DFT-PBEsol predicts that wurtzite ZnO has a lowest zone-center optical phonon frequency (negative if imaginary) of 94.81 cm⁻¹, an average κL at 300 K of 47.16 W/mK, a lattice thermal conductivity κ⊥ (normal to c) at 300 K of 44.97 W/mK, a lattice thermal conductivity in the c direction at 300 K of 51.52 W/mK and a direction-averaged lattice contribution to the thermal conductivity at 300 K with every element isotopically pure of 52.48 W/mK. Experiment gives it a thermal conductivity of 60 W/(m K) (ceramic, 298 K, 0.5% porosity), a thermal conductivity of 60 W/(m K) (wurtzite, in the basal plane) and a thermal conductivity of 54 W/(m K) (single crystal, along c, 300 K).
DFT-PBEsol predicts that zinc-blende InP (-1.5% uniaxial strain along [111]) has a cell parameter a of 5.859 Å, a density ρ of 4.816 g/cm3, an average nearest-neighbor distance ⟨dNN⟩ of 2.528 Å, a smallest first-neighbour distance of phosphorus of 2.528 Å, a longest P bond length in the first coordination shell of 2.540 Å and an average lateral strain of 0.363 %. Experimentally, unstrained InP (F-43m) has a = 5.87 Å (300 K) and a density of 4.78 g/cm³ (single crystal, 298 K).
DFT-PBEsol predicts that GaYN₂ in P3m1 (-1% biaxial strain in the (0001) plane) has a transverse acoustic velocity vT in polycrystalline form of 2.594 km/s and a Debye temperature from elastic constants of 357.5 K.
DFT (r2SCAN) gives Na₁₁Mn₈P₉O₄ in C2 a heat of formation of -1.08 eV per atom.
r²SCAN, of the electrons alone, at long wavelengths predicts that WK₂O₄ in C2/m has a refr. index of 1.592 and a birefringence of 0.007.
hybrid DFT (HSE06) gives Li₂MgO₂ in P-3m1 a calculated bandgap energy of 6.97 eV.
optB88-vdW gives InCuPd₂ in P3m1 a N(E) within ~0.2 eV of EF of 0.477 states/eV per atom and an average vF of 5.627 10⁵ m/s.
DFT-PBEsol predicts that rock-salt LaTe (at 3 GPa) has a resistivity ρ at 300 K of 20.9 μΩ cm. Experiment gives LaTe (NaCl type, Fm-3m) at ambient pressure a resistivity of 50 μΩ cm.
HSE (33% exact exchange) defect and phase energies with PBEsol corrections in mass action gives GaAs doped to 10^18.5 cm⁻³ with beryllium and grown at 850 °C with the anion chemical potential a fraction 0.5 of the way from the anion-poor to the anion-rich limit a log10 concentration at the solubility limit (at./cm³) of 20.06 and a supersaturation expressed as a chemical potential difference of -0.712 eV.
DFT (LDA) predicts that zinc-blende GaP has an atomic volume of 20.1 Å³/atom. Measurements on it find a volume of 20.24 Å³/atom (diffraction).
hybrid DFT (HSE06) gives Au₂Lu₃RbO₆ in R-3m a net spin moment of 0.00 μB/atom.
r²SCAN+rVV10 gives Au₂PbO₂ in C2/c a net spin moment of 0.00 μB/atom.
HSE06+D3 gives LiSi2P3 in Imm2 a calculated minimum direct energy gap of 0.71 eV and a density ρ of 2.39 g/cm3.
DFT (r2SCAN) predicts that NbLi₂H₇ in I4/mmm has a density ρ of 2.20 g/cm3, a formation energy with respect to competing phases of 47 meV atom⁻¹ and a cohesive energy Ec of 2.82 eV per atom.
PBEsol with the coupling to phonons gives Zr₂CN in R-3m an electronic specific heat coefficient γ of 3.47 mJ/(mol K²).
r²SCAN+rVV10 predicts that CrBaSe₃ in P2₁/c has an atomic volume of 27.6 Å³/atom.